Calculated properties

Compound, Functional, Volume [A^3/atom], experiment
ordered spinel LiFe₅O₈, r²SCAN+U, 10.4, volume = 10.28 Å³/atom (diffraction)